Computed values

When CoNi7Si8 (P-1) (pH: 0) is calculated with a Pourbaix diagram (r2SCAN, with tabulated energies of ions and oxides), the Pourbaix decomposition energy at pH 0 and 1.23 V is 5.67 eV/atom, the atomic fraction lost to dissolution or gas evolution at pH 0 and 1.23 V (excluding O and H) is 100 % and the volume ratio of oxygen-containing solid products to the parent phase at pH 0 and 1.23 V is 0.0.